Calculated properties

According to r2SCAN, CaOs4Si2 (space group Cmmm) has an absorption cross section per particle volume (C_abs/V) for a small sphere immersed in water, 400 to 700 nm of 5.8 μm²/μm³ and an absorption cross section per particle volume (C_abs/V) for a small sphere immersed in water, 700 to 1350 nm of 1.8 μm²/μm³.

According to r2SCAN, tetragonal MoNiAu2 (space group P4mm, #99) has a principal component of the electric field gradient at the molybdenum site of 2.02 ×10²¹ V/m², a Mo quadrupolar asymmetry parameter ηQ of 0.00, a magnitude of CQ(Mo) of 1.07 MHz, a highest-frequency Mo NQR line of 0.322 MHz, a principal component of the electric field gradient at the nickel site of -1.37 ×10²¹ V/m² and a Ni quadrupolar asymmetry parameter ηQ of 0.00.

At the PET-MAD-S 1.6 (machine-learned potential) level, orthorhombic CaInAlS4 (space group Cmcm, #63) shows a frequency of the lowest Γ-point optical mode (negative values denote imaginary frequencies) of 36.56 cm⁻¹, an average κL at 300 K of 4.610 W m⁻¹ K⁻¹ and a κl,avg (300 K, no isotope scattering) of 4.630 W m⁻¹ K⁻¹.

According to PET-OMat-S (machine-learned potential), tetragonal Ni4AuAl3 (space group P4/mmm, #123) has a formation energy from the elements of -0.52 eV per atom.

According to r2SCAN with spin–orbit coupling, orthorhombic BiOF (space group Pnma, #62) has a VB spin splitting of 0.00 meV, a valence-band spin-splitting coefficient α of 0.00 eV Å, a conduction band spin-splitting energy of 0.00 meV and a SOC-induced spin-splitting parameter α (conduction band) of 0.00 eV Å.

At the r2SCAN level, tetragonal ScMgMo (space group P4/nmm, #129) shows an ωp,mid/ωp,max (principal values) of 1, a total solar absorptance of a smooth, flat surface of 37 %, a visible light transmittance of a film 10 nm thick of 20 %, a plasmonic quality factor −ε1/ε2 at 633 nm of 0.22, an optical reflectivity at a wavelength of 633 nm of 60 % and a reflectance contrast between polarisations at 633 nm of 2 points.

According to r2SCAN+rVV10, β-CsSnI3 has a pressure derivative of the band gap of -206 meV/GPa, a theoretical ∂Eg/∂(ln V) of 3.86 eV, a theoretical volume deformation potential of the minimum direct band gap of 3.86 eV and a modulus of hydrostatic compression of 18.8 GPa.

At the G₀W₀@r2SCAN level, cubic Sc3Se4 (space group Pm-3m, #221) (start: r²SCAN) shows an excited-electron lifetime at 2 eV from one-shot GW of 3.1 fs, a single-shot GW inelastic MFP of excited electrons at 2 eV of 0.7 nm, an inelastic lifetime τ of 2 eV holes in the G0W0 approximation of 8.0 fs, an inelastic scattering length of holes at 2 eV in the G0W0 approximation of 4.1 nm and a single-shot GW inelastic MFP of excited electrons at 5 eV of 0.8 nm.

At the HSE06 with spin–orbit coupling level, p-type carriers in monoclinic YAl3O6 (space group C2/c, #15) shows a Seebeck coefficient α for a doping density of 1e+18/cm³ at 300 K of 663 μV/K, a Seebeck coefficient α for a doping density of 1e+19/cm³ at 300 K of 465 μV/K, a Seebeck coefficient α for a doping density of 1e+20/cm³ at 300 K of 269 μV/K and a Seebeck coefficient α for a doping density of 1e+21/cm³ at 300 K of 93 μV/K.

At the r2SCAN level, monoclinic Sr2NbN3 (space group C2/c, #15) shows a mass-specific heat capacity at 300 K of 0.396 J g⁻¹ K⁻¹.

According to r2SCAN, Ba2AuScO6 (space group Fm-3m) has an ion-clamped dielectric constant of 5.91, an ionic dielectric constant ε_ion of 17.0, a RI of 2.43, a birefringence δ of 0.000, an optical reflectivity at photon energies below Eg of 0.174 and an electronic part of the polarisability (αel) of 20.3 Å³ per formula unit.

According to HISS+SOC, C15 TiCo2 (space group Fd-3m, #227) has a frequency of the lowest Γ-point optical mode (negative values denote imaginary frequencies) of -97.79 cm⁻¹.

At the r2SCAN level, orthorhombic ScGaAl2O6 (space group Pna21, #33) shows a formation energy from the elements of -3.11 eV per atom.

According to r2SCAN+rVV10 with HSE06 band edges, a substitutional Sb impurity at the Ge site in triclinic K2GeSe3 (space group P-1, #2) (at the defect's most favorable μ limit) has a defect formation energy at the valence band maximum (q = +1) of -0.28 eV, a defect formation energy at the valence band maximum (q = 0) of 0.81 eV and a defect formation energy at the valence band maximum (q = -1) of 2.30 eV.

According to r2SCAN, La5MnPb3 (space group Pbcm) has a number of electrons in occupied 6s states per Pb atom of 1.5, a DOS-weighted average of E − EF over occupied Pb 6s states of -8.34 eV, a number of electrons in occupied 6p states per Pb atom of 2.9 and a DOS-weighted average of E − EF over occupied Pb 6p states of -1.55 eV.

According to r2SCAN+rVV10, rhombohedral BaSrCuZn (space group R3m, #160) has a principal component of the electric field gradient at the barium site of -5.09 ×10²¹ V/m², a Ba quadrupolar asymmetry parameter ηQ of 0.00, a magnitude of CQ(Ba) of 29.1 MHz, a highest-frequency Ba NQR line of 14.5 MHz, a principal component of the electric field gradient at the strontium site of -0.12 ×10²¹ V/m² and a Sr quadrupolar asymmetry parameter ηQ of 0.00.

According to r2SCAN, the (010) surface of monoclinic Zn2TeS (space group Cm, #8) (outermost layer Zn2TeS, subsurface Zn2TeS) has a surface energy γ of 0.33 J/m^2.

According to r2SCAN, Er6Cu16Al7 (space group Fm-3m) has a formation energy from the elements of -0.42 eV per atom.

At the r2SCAN+D3(BJ) level, monoclinic Sn3SiS4Se4 (space group P2/m, #10) (constrained to the Sn3GeS4Se4 lattice) shows an electron effective mass of 0.38 m0.

At the derived from Berry phases for the Born charges (r2SCAN+U) level, monoclinic Gd2W4O15 (space group P21/c, #14) shows a largest principal value of Z*(W) of 5.79 e.

According to r2SCAN, the (001) surface of tetragonal Zr3SiO8 (space group I-42m, #121) (outermost layer 2 O, subsurface ZrSi, from the bulk band edges) has a surface IP of 7.90 eV.

At the r2SCAN with spin–orbit coupling level, trigonal Fe4Rh2Pd3 (space group P-3m1, #164) shows a spin contribution to the magnetization of 1.52 T.

According to r2SCAN, orthorhombic Zr2CoN (space group Cmcm, #63) has a theoretical band gap of 0.00 eV.

In the lab, LiSbO3 (Pnna) shows a volume of 10.78 Å³/atom (diffraction). According to the RPA on the volume (on r2SCAN's orbitals), orthorhombic LiSbO3 (space group Pnna, #52) has a volume in the random-phase approximation of 10.76 Å³/atom.

According to r2SCAN+rVV10, monoclinic CsRbRu2S4 (space group Cm, #8) has a mean net atomic charge of Cs from Bader analysis of 0.80 e, a mean net atomic charge of Rb from Bader analysis of 0.83 e, a mean net atomic charge of Ru from Bader analysis of 0.56 e and a mean net atomic charge of S from Bader analysis of -0.68 e.

At the r2SCAN+rVV10 with HSE06 band edges level, a Cl vacancy defect in hexagonal AcCl3 (space group P63/m, #176) shows a ZPL position for hole capture by a center of charge 0 of 4.75 eV, a mean energy of the phonons coupled to hole capture by a centre of charge 0 of 17 meV and an Eem (radiative h⁺ capture, initial charge 0) of 3.65 eV.

According to r2SCAN+rVV10, monoclinic ScInS3 (space group P21/m, #11) has a principal component of the electric field gradient at the scandium site of 0.91 ×10²¹ V/m², a Sc quadrupolar asymmetry parameter ηQ of 0.71, a magnitude of CQ(Sc) of 4.84 MHz, a highest-frequency Sc NQR line of 0.981 MHz, a principal component of the electric field gradient at the indium site of 15.3 ×10²¹ V/m² and an In quadrupolar asymmetry parameter ηQ of 0.55.

At the r2SCAN level, orthorhombic Cr2NiB2 (space group Immm, #71) (for T = 300 K) shows a 100 × F_cubic/F_harmonic at classical thermal displacements of 13, a percentage contribution of four-phonon processes to the scattering of heat-carrying phonons of 3 and a tunnelling contribution as a percentage of thermal conductivity of 0.00.

At the r2SCAN+rVV10 level, Cu2ZnMnTe4 (space group I-42m) (at 300 K) (remark: metallic, and in good metals electrons carry most of the heat; the lattice part leaves out scattering by electrons, so may be too high) shows a lattice thermal conductivity κL in the a direction of 4.1 W m⁻¹ K⁻¹, a b-axis lattice thermal conductivity of 4.1 W m⁻¹ K⁻¹ and a LTC along the c-axis of 4.1 W m⁻¹ K⁻¹.

According to r2SCAN+rVV10 with HSE06 band edges, a substitutional Sr impurity at the Ag site in tetragonal AgCd2InSe4 (space group I-42m, #121) (at the defect's most favorable μ limit) has a defect formation energy at the valence band maximum (q = +1) of 0.42 eV and a defect formation energy at the valence band maximum (q = 0) of 1.60 eV.

At the HSE06 level, monoclinic KNaMn2Cl6 (space group C2/c, #15) shows a highest Mn on-site moment magnitude within atom-centered spheres of 4.31 μ_B.

According to r2SCAN with HSE06 band edges, a substitutional Mg impurity at the La site in monoclinic La3AgO6 (space group P2/m, #10) (2n site at (0.39, 0.5, 0.23)) has an unpaired-spin count for q = +2 of 1, an unpaired-spin count for q = +1 of 0.00 and an unpaired-spin count for q = -1 of 0.00.